DFT results

CoPd2Au (P4/mmm, No. 123) by r²SCAN with spin–orbit coupling → spin-only saturation magnetization μ₀M_s 0.52 T
MnIrZnGa (F-43m) by r²SCAN with spin–orbit coupling → spin-only saturation magnetization μ₀M_s 0.80 T
LaNi4Pd (Cmmm, No. 65) by r²SCAN with spin–orbit coupling → spin-only saturation magnetization μ₀M_s 0.23 T
TiNi9In2 (P4/mmm, No. 123) by r²SCAN with spin–orbit coupling → spin-only saturation magnetization μ₀M_s 0.13 T
MgTi5Co6 (Immm) by r²SCAN with spin–orbit coupling → spin-only saturation magnetization μ₀M_s 0.29 T
MnPd4PtP (P4/mmm, No. 123) by r²SCAN with spin–orbit coupling → spin-only saturation magnetization μ₀M_s 0.51 T
Hf3VPd12 (P4/mmm, No. 123) by r²SCAN with spin–orbit coupling → spin-only saturation magnetization μ₀M_s 0.09 T
ordered Hf0.5Ti1.5Mn (P4/mmm, No. 123) by r²SCAN with spin–orbit coupling → spin-only saturation magnetization μ₀M_s 0.29 T
Sc2Ni9Al (P4/mmm, No. 123) by r²SCAN with spin–orbit coupling → spin-only saturation magnetization μ₀M_s 0.17 T
Co2NiGe2 (Pmma, No. 51) by r²SCAN with spin–orbit coupling → spin-only saturation magnetization μ₀M_s 0.15 T
Zr2MnPd9 (P4/mmm, No. 123) by r²SCAN with spin–orbit coupling → spin-only saturation magnetization μ₀M_s 0.27 T
Y2MgFe (P4/mmm) by r²SCAN with spin–orbit coupling → spin-only saturation magnetization μ₀M_s 0.23 T
Cd2Fe3O8 (C2, No. 5) by r²SCAN with spin–orbit coupling → spin-only saturation magnetization μ₀M_s 0.15 T
NiPd3 (Pmm2, No. 25) by r²SCAN with spin–orbit coupling → spin-only saturation magnetization μ₀M_s 0.40 T
VCrMn2 (P4/mmm, No. 123) by r²SCAN with spin–orbit coupling → spin-only saturation magnetization μ₀M_s 0.21 T
C20H20MnN6O10 (P-1, No. 2) by r²SCAN with spin–orbit coupling → spin-only saturation magnetization μ₀M_s 0.11 T
FeCo3B4 (Pm) by r²SCAN with spin–orbit coupling → spin-only saturation magnetization μ₀M_s 0.19 T
SrFePdAl5 (Imm2, No. 44) by r²SCAN with spin–orbit coupling → spin-only saturation magnetization μ₀M_s 0.18 T
K3ScCr2S6 (C2/m) by r²SCAN with spin–orbit coupling → spin-only saturation magnetization μ₀M_s 0.27 T
CoNi5Pd12 (Cmmm, No. 65) by r²SCAN with spin–orbit coupling → spin-only saturation magnetization μ₀M_s 0.52 T
Ca3Ni7Cu2 (R-3m) by r²SCAN with spin–orbit coupling → spin-only saturation magnetization μ₀M_s 0.10 T
Mn2Pd6B (P4/mmm, No. 123) by r²SCAN with spin–orbit coupling → spin-only saturation magnetization μ₀M_s 0.83 T
BaNbF6 (R-3m) by r²SCAN with spin–orbit coupling → spin-only saturation magnetization μ₀M_s 0.06 T
Pd2PtAg (R3m) by r²SCAN with spin–orbit coupling → spin-only saturation magnetization μ₀M_s 0.11 T
Fe14ZnGa (Cmmm, No. 65) by r²SCAN with spin–orbit coupling → spin-only saturation magnetization μ₀M_s 2.22 T
FeNi6As (P4/mmm, No. 123) by r²SCAN with spin–orbit coupling → spin-only saturation magnetization μ₀M_s 0.88 T
CrNiPd14 (Amm2, No. 38) by r²SCAN with spin–orbit coupling → spin-only saturation magnetization μ₀M_s 0.05 T
Mg3Co2Ga (Fd-3m) by r²SCAN with spin–orbit coupling → spin-only saturation magnetization μ₀M_s 0.14 T
t-triiron boride (I-4, No. 82) by r²SCAN with spin–orbit coupling → spin-only saturation magnetization μ₀M_s 2.15 T [experiment: saturation magnetisation = 1.61 T (tetragonal, 298 K)]
Na2CrH2F8 (C2/m) by r²SCAN with spin–orbit coupling → spin-only saturation magnetization μ₀M_s 0.17 T
Fe3NiN (Cmcm) by r²SCAN with spin–orbit coupling → spin-only saturation magnetization μ₀M_s 2.00 T [experiment: Fe3NiN (Pm-3m): saturation moment per atom = 1.43 μB (powder)]
V5Mo4Co (P4/mmm, No. 123) by r²SCAN with spin–orbit coupling → spin-only saturation magnetization μ₀M_s 0.12 T